Simulation summary

Hf2FeIr2CoGa2 (P-4m2) | WC (remark: doubtful: it includes the strain energy of another functional's geometry) | formation energy per atom: -0.61 eV atom⁻¹
Hf5Al2C3 (R-3m) | DFT-r2SCAN | formation energy per atom: -0.91 eV atom⁻¹
U2SbAsSe2 (P-4m2), superlattice with 1/1 periodicity | DFT (LDA) (remark: doubtful: it includes the strain energy of another functional's geometry) | formation energy per atom: -0.78 eV atom⁻¹
Ca2NiRh4Sb3 (P-4m2) | DFT-r2SCAN | formation energy per atom: -0.64 eV atom⁻¹
KAuTe (P6_3/mmc) | PBEsol+D3(BJ) | formation energy per atom: -0.56 eV atom⁻¹
NdAlGe (I4_1md) | PBE0 | formation energy per atom: -0.82 eV atom⁻¹
TiVTa6 (P4/mmm) | PET-MAD-S 1.6 (machine-learned potential) | formation energy per atom: 0.01 eV atom⁻¹
Ho2GeI2 (R-3m) | r2SCAN+rVV10 | formation energy per atom: -1.43 eV atom⁻¹
C8H6Br2O2 (P2_1/c) | r2SCAN+rVV10 | formation energy per atom: -0.23 eV atom⁻¹
TaIrNi (P63/mmc) | DFT (LDA) | formation energy per atom: -0.51 eV atom⁻¹
AgSbTeO6 (Pna2_1) | DFT-r2SCAN | formation energy per atom: -1.06 eV atom⁻¹
ordered Ba1.5Ca0.5Zn (P4/mmm) | DFT-r2SCAN | formation energy per atom: -0.11 eV atom⁻¹
Ti3V2 (R-3m) | SOGGA11 | formation energy per atom: 0.08 eV atom⁻¹
K3Tl(SeO3)2 (P-3) | DFT-r2SCAN | formation energy per atom: -1.41 eV atom⁻¹
Mn2Pd9In (P4/mmm) | DFT-r2SCAN | formation energy per atom: -0.40 eV atom⁻¹
NbPt6Zn (P4/mmm) | DFT-PBEsol | formation energy per atom: -0.58 eV atom⁻¹
Zr5Ni3 (P4/mmm) | DFT-PBEsol | formation energy per atom: -0.30 eV atom⁻¹
VMo2C2 (R-3m) | DFT-HSE06 (remark: doubtful: it includes the strain energy of another functional's geometry) | formation energy per atom: -0.26 eV atom⁻¹
Sr2IrSiSe6 (P-1) | DFT-r2SCAN | formation energy per atom: -1.19 eV atom⁻¹
MoOs3 (P63/mmc) | DFT-r2SCAN | formation energy per atom: -0.05 eV atom⁻¹
YGaF6 (R-3) | DFT-r2SCAN | formation energy per atom: -3.66 eV atom⁻¹
Pr2ZnIn (Fm-3m) | DFT-r2SCAN | formation energy per atom: -0.47 eV atom⁻¹
TaNb5 (Cmmm) | DFT-r2SCAN | formation energy per atom: 0.00 eV atom⁻¹
FeIr (Cm) | DFT-r2SCAN | formation energy per atom: -0.09 eV atom⁻¹
Mn3Sn (P6_3/mmc) | optB86b-vdW | formation energy per atom: 0.09 eV atom⁻¹
Ca(OH)2 (calcium hydroxide) (P-3m1) | r2SCANh | formation energy per atom: -2.03 eV atom⁻¹; vs experiment: formation enthalpy = -985.2 kJ/mol (portlandite, 298.15 K)
ordered ZnS0.5Se0.25Te0.25 (I-42m) | rSCAN (remark: doubtful: it includes the strain energy of another functional's geometry) | formation energy per atom: -0.80 eV atom⁻¹
orthorhombic bismuth niobate | RPBE | formation energy per atom: -1.96 eV atom⁻¹
Rb2Pu3ZrO12 (Cm) | DFT-r2SCAN | formation energy per atom: -2.70 eV atom⁻¹
FrZnI3 (P63/mmc) | optB88-vdW | formation energy per atom: -1.24 eV atom⁻¹
D022 trinickel aluminide | r2SCAN+rVV10 | formation energy per atom: -0.36 eV atom⁻¹; vs experiment: Ni3Al (Pm-3m): formation enthalpy = -160 kJ/mol, or -0.42 eV per atom (at room temperature, by solution calorimetry)
La3Rh2PtSn3 (P-62m) | DFT-r2SCAN | formation energy per atom: -1.00 eV atom⁻¹